Simulation summary

formula, space group, system, theory, remark, result, experiment
KNi2Se2(101) surface, I4/mmm, 11.1 Å film, DFT-LDA, -, WF 4.48 eV, -
TaWNb2, F-43m, -, SevenNet-l3i5 (machine-learned potential), -, average volume per atom 17.7 Å^3/atom, -
InCrBr3, P2_1/c, -, r²SCAN+rVV10, -, mass density 4.80 g/cm3; signed distance to the hull of all other phases (positive above) 3 meV atom⁻¹; crystal binding energy relative to isolated atoms 3.05 eV/atom, -
AlBN2, P3m1, "+2.4% biaxial strain in the (10-10) plane, other dimensions held", HSE06 hybrid DFT, -, calculated bandgap 5.24 eV, -
NaBeF3, C2/c, -, r²SCAN+rVV10, -, mass density 2.73 g/cm3; signed distance to the hull of all other phases (positive above) -7 meV atom⁻¹; crystal binding energy relative to isolated atoms 4.89 eV/atom, -
NiMn2Cl6, C2/m, -, DFT (PBE), -, heat of formation -0.94 eV/atom, -
delta′-LiAl3, Pm-3m, -, DFT (PBEsol), -, average volume per atom 16.0 Å^3/atom, -
MgHgZnTe3, P3m1, -, PET-OMAD-S (machine-learned potential), -, B0 40 GPa, -
IrAsSe, P2_13, -, DFT (PBE), -, mass density 10.58 g/cm3; signed distance to the hull of all other phases (positive above) -102 meV atom⁻¹; crystal binding energy relative to isolated atoms 4.81 eV/atom, "IrAsSe (pyrite-type derivative): density 10.97 g/cm³ (298 K, X-ray density)"
RbK3Pt2C4, P-3m1, -, r²SCAN+rVV10, -, average volume per atom 23.9 Å^3/atom, -
SnSeTe, P3m1, "sheet, 4 layers", DFT-LDA, -, calculated bandgap 0.00 eV, -
Li2B2S5, Cmcm, -, "r²SCAN+rVV10 with independent particles and HSE06's gap, where absorption reaches 1 per μm", "by direct transitions alone, 0.18 eV above the indirect gap", optical absorption edge taken at α = 1 μm⁻¹ 3.65 eV, -
HfTiN2, R3m, -, r2SCAN meta-GGA, -, ρλ perpendicular to the c-axis 12.99 10⁻¹⁶ Ω m²; ρλ along the c-axis 13.66 10⁻¹⁶ Ω m², -
PmTeCl, P4/nmm, -, "PBEsol, harmonic", -, "maximum phonon frequency (PBEsol) 276 1/cm; PBEsol frequency of the most unstable phonon mode (negative, or 0 if no mode is unstable) 0 1/cm; lowest zone-centre optic phonon wavenumber calculated with PBEsol (negative when imaginary) 67 1/cm; mean vibration frequency ⟨ω⟩ of tellurium atoms with the PBEsol functional 101 1/cm; PBEsol rms displacement of Te along one axis at 298 K 0.089 angstrom; PBEsol rms displacement of Te along one axis at 0 K 0.038 angstrom", -
AlBO3, P2_1/c, -, r²SCAN0, -, calculated minimum direct band gap 9.90 eV; mass density 3.77 g/cm3; signed distance to the hull of all other phases (positive above) 35 meV atom⁻¹, -
CsTi3Bi2Sb3, P63/mmc, -, r²SCAN+rVV10, -, heat of formation -0.49 eV/atom, -
tetragonal PtS, -, at 2.5 GPa, HSE06@PBE, -, calculated bandgap 1.56 eV, "PtS (tetragonal, B17, P42/mmc) at ambient pressure: optical gap 0.8 eV (polycrystal)"
Sc2BeAl, Fm-3m, -, r²SCAN with the coupling to phonons, -, electronic specific heat coefficient γ calculated with r2SCAN 6.20 mJ/(mol K²), -
CsKH2F4, I422, -, DFT (PBEsol), -, heat of formation -2.31 eV/atom, -
Cs2RbLiSn4, Cmcm, -, HSE06 hybrid DFT, -, calculated minimum direct band gap 1.42 eV, -
VReFe2, F-43m, -, r2SCAN meta-GGA, -, heat of formation 0.00 eV/atom, -
MgCd2ZnO4, Pmmm, -, r2SCAN meta-GGA, -, mass density 6.794 g/cm3; avg. NN distance rNN 2.255 angstrom; length of lattice vector a 3.202 angstrom; b-axis lattice constant 4.520 angstrom; c-axis lattice parameter 6.391 angstrom; average distance between Mg and its 6 nearest neighbours 2.251 angstrom, -
K2NiP2, Cmcm, -, DFT (PBE), -, calculated bandgap 0.60 eV, -
CaNi2Zn3, P6/mmm, -, DFT (PBEsol), -, "phonon-limited electrical resistivity at room temperature in the lowest-resistivity direction 6.57 μΩ cm; ratio of the largest to the smallest principal resistivity 2.42; square-wire resistivity ρ (w = 8 nm, T = 300 K) 12.9 μΩ cm", -
fluorite-type NbH2, Fm-3m, -, DFT (PBEsol), -, average volume per atom 7.7 Å^3/atom, volume 7.92 Å³/atom (diffraction)
Rb6V11O28, P1, -, "a learned potential, harmonic, on a structure that the potential relaxed and DFT didn't", -, "frequency of the softest zone-centre optic mode with a machine-learning interatomic potential (negative when imaginary) 47 1/cm; MLIP highest zone-center phonon frequency without the non-analytical correction 1013 1/cm; phonon ω_min over cell-doubling q (ML potential, < 0 if imaginary) 30 1/cm; MLIP minimum phonon frequency ω_min (negative if imaginary, otherwise 0) 0 1/cm; highest phonon wavenumber calculated with a machine-learning force field 1020 1/cm; average phonon frequency from a machine-learning interatomic potential 365 1/cm", -
Sc3ReC4, Immm, -, r²SCAN+rVV10, -, mass density 6.64 g/cm3; signed distance to the hull of all other phases (positive above) 75 meV atom⁻¹; crystal binding energy relative to isolated atoms 6.99 eV/atom; N(EF) 0.17 per eV per atom, -
bcc Cr, -, -, r2SCAN meta-GGA, -, mass density 6.65 g/cm3; crystal binding energy relative to isolated atoms 3.49 eV/atom; N(EF) 0.103 per eV per atom, "density 7.19 g/cm³ (wrought metal), cohesive energy 397 kJ/mol (atomization energy)"
GaB2N2P, P3m1, -, HSE03, -, calculated bandgap 1.34 eV, -
LaYO2H2, P4/nmm, -, DFT (PBE), -, average volume per atom 14.1 Å^3/atom, -
Ba2AlRuO6, R-3m, -, r2SCAN meta-GGA, -, mass density 6.65 g/cm3; signed distance to the hull of all other phases (positive above) 40 meV atom⁻¹; crystal binding energy relative to isolated atoms 5.62 eV/atom, -
KSi2N3, P21/c, -, "a calculation of effective masses (r²SCAN on HSE06's structure, without spin-orbit coupling)", -, smallest principal effective mass of holes 0.48 m_0; largest principal effective mass of holes 2.95 m_0; energy separation between the highest and second-highest valence bands at the VBM k-point 0.46 eV; minimum energy separation to the next conduction band for states near the CBM 0.74 eV; minimum splitting between the top two valence bands near the VBM 0.39 eV, -